Calculated properties

r²SCAN, with independent particles run on Sc4SbTe3 (I4/mmm) finished: film extinction coefficient at 365 nm = 1.44, film refractive index at 365 nm = 2.76
r²SCAN+rVV10 run on face-centered cubic Au(100)/D019 Ti3Al(0001) stack, lattice match 3 finished: separation work = 3.92 J/m^2, shortest interfacial contact distance = 2.55 Å, contact potential = 0.759 eV
r2SCAN run on Y2Zn5Ga3 (P-4m2) finished: Y 4d partial density of states at the Fermi level per eV per Y atom = 0.76, Zn 3d partial density of states at the Fermi level per eV per Zn atom = 0.010, Ga 4s partial density of states at the Fermi level per eV per Ga atom = 0.029, Ga 4p partial density of states at the Fermi level per eV per Ga atom = 0.22
r2SCAN run on Zr3ON (R-3) finished: E_form = -1.95 eV atom⁻¹
HSE06+D3(BJ) run on titanium diselenide (TiSe2) (P6_3mc), -1.6% biaxial strain in the (0001) plane finished: computed band-gap energy = 0.00 eV [observed: unstrained TiSe2 (1T, normal state (1x1x1), P-3m1): band gap = 0.08 eV (300 K, ARPES)]
r2SCAN run on VNiPt (Pmmm) finished: shear modulus = 102 GPa, Young modulus = 268 GPa, Poisson ratio (ν) = 0.31, density = 13.1 g cm⁻³, K = 236 GPa
PBEsol run on CoNiIn2 (P3m1) (remark: doubtful) finished: mean Fermi velocity ⟨vF⟩ = 2.049 10⁵ m/s
r²SCAN+rVV10 with HSE06 band edges run on cubic TiNiSn(110)/orthorhombic Sb2Se3(100) heterointerface finished: hole barrier from TiNiSn into Sb2Se3 = 0.20 eV, electron barrier from Sb2Se3 into TiNiSn = -0.54 eV
r²SCAN with HSE06 band edges run on ordered Ba0.5Ca0.5O (Pnma), nitrogen-for-oxygen substitution (N_O), site 4c at 0.22 0.25 0.48 finished: ZPL for capture of a valence-band hole (initial charge state -1) = 2.14 eV, relaxation energy E_rel (hole capture, initial charge -1) = 0.72 eV, average phonon energy for hole capture in charge state -1 = 46 meV, Huang–Rhys factor S (lower bound, hole capture, q = -1) = 15.4, classical hole capture barrier (q = -1) = 0.71 eV, free-to-bound emission peak (radiative hole capture, initial q = -1) = 1.42 eV
r²SCAN+rVV10 shifted to the HSE06 gap run on KInSiSe2S (C2/m) finished: computed excess of the optical onset over the energy gap = 0.37 eV, direct absorption edge (α = 10 μm⁻¹) = 2.59 eV, absorption coefficient at 589 nm from direct transitions = 0.00 per μm, theoretical maximum power conversion efficiency of a 0.5 μm thick solar cell from direct absorption = 13.2 %
r²SCAN + spin-orbit coupling run on ordered BaSe0.75S0.25 (Cmmm) finished: r2SCAN Eg w/ SOC = 2.27 eV
r2SCAN run on Ba2Rh2Zn (R-3m), -2.4% biaxial strain in the (0001) plane finished: density of states N(E) averaged over approximately EF ± 0.2 eV = 0.946 states/eV per atom, average in-plane stress (tensile positive) = -2.036 GPa
HSEsol run on rock salt potassium chloride (Fm-3m) finished: elastic stiffness c33 = 44.6 GPa, elastic stiffness c44 = 6.7 GPa, elastic stiffness c66 = 6.7 GPa [observed: C44 = 6.25 GPa (rocksalt)]
HSE06 + spin-orbit coupling run on In2Sn2O7 (Fd-3m), hole carriers finished: peak relaxation-time-normalized power factor at 300 K = 19 ×10¹⁰ W/(m K² s), peak relaxation-time-normalized power factor at 600 K = 46 ×10¹⁰ W/(m K² s), peak relaxation-time-normalized power factor at 900 K = 63 ×10¹⁰ W/(m K² s)
r2SCAN run on KScSe2 (R-3m), neutral Sc vacancy finished: net magnetic moment of the vacancy supercell relative to the pristine supercell = 0.89 μ_B
r2SCAN run on La9In5S21 (R3) finished: mean Bader basin volume V_Bader of La = 21.1 Å3, mean Bader basin volume V_Bader of In = 16.3 Å3, mean Bader basin volume V_Bader of S = 28.4 Å3